LuCuOS [P4/nmm]
functional: r2SCAN meta-GGA
in-plane (ab) electron effective mass: 0.27 m₀
m$_e$* along c: 0.50 m₀

melt-quenched amorphous Sn$_{33.33}$O$_{66.67}$ (at.%), point defect Mg$_{\mathrm{i}}$, averaged over sites, E$_F$ − E$_v$ = 0, μ(Mg) = E(hcp Mg) per atom
functional: r2SCAN meta-GGA
remark: the same calculation in HSE06 failed its lab check; a learned potential made the glass; only 2 of 6 sites gave a value
defect formation enthalpy in charge state +1: -5.02 eV

CoNi$_8$Pt$_4$ [#12]
functional: DFT (PBEsol)
density of states N(E) averaged over approximately E$_F$ ± 0.4 eV: 1.432 states/eV per atom
DOS spin polarization near E$_F$: -49.51 %
maximum local spin moment: 1.802 μB

Co$_4$NbRu [#216]
functional: r2SCAN meta-GGA
remark: metallic, and in good metals electrons carry most of the heat
Pugh ratio (K/G): 2.33
longitudinal sound velocity: 6.13 km s⁻¹
transverse sound velocity: 3.20 km s⁻¹
mean sound speed: 3.58 km s⁻¹
Debye characteristic temperature: 461 K
minimum lattice thermal conductivity: 1.3 W/mK

white tin (tin)
functional: optB88-vdW
average volume per atom: 28.5 A^3/atom
experiment: volume = 27.06 Å³/atom (298 K, diffraction)

AgAlHg$_2$Se$_4$ [#82], (110) facet
functional: r2SCAN meta-GGA
surface energy per unit area: 0.39 J/m^2

As$_4$Pd$_3$Sr$_2$Ti [#115]
functional: r2SCAN meta-GGA
magnetization M: 0.00 μB per atom

BiMo$_2$O$_{10}$ [#11]
functional: r²SCAN+rVV10
calculated band gap: 1.62 eV

O$_8$V$_3$Zn [#11]
functional: r²SCAN+U
m$_h$* (∥ b): 2.8 m₀

Cs$_2$GeO$_4$Pb [#59]
functional: r²SCAN + spin-orbit coupling
r2SCAN band gap with spin-orbit coupling: 3.06 eV

C12H6O2S2 [P21/c]
functional: r²SCAN+rVV10
per-atom electron population of the occupied C(2p) states: 2.6
centroid of the occupied C 2p PDOS (E$_{VBM}$ = 0): -5.82 eV
per-atom electron population of the occupied H(1s) states: 0.7
centroid of the occupied H 1s PDOS (E$_{VBM}$ = 0): -7.66 eV
per-atom electron population of the occupied O(2p) states: 3.9
centroid of the occupied O 2p PDOS (E$_{VBM}$ = 0): -6.62 eV

BaIn$_2$O$_{10}$Si$_3$ [#11]
functional: r2SCAN meta-GGA
Pugh ratio (K/G): 2.25
longitudinal sound velocity: 6.21 km s⁻¹
transverse sound velocity: 3.28 km s⁻¹
mean sound speed: 3.67 km s⁻¹
Debye characteristic temperature: 467 K
minimum lattice thermal conductivity: 1.3 W/mK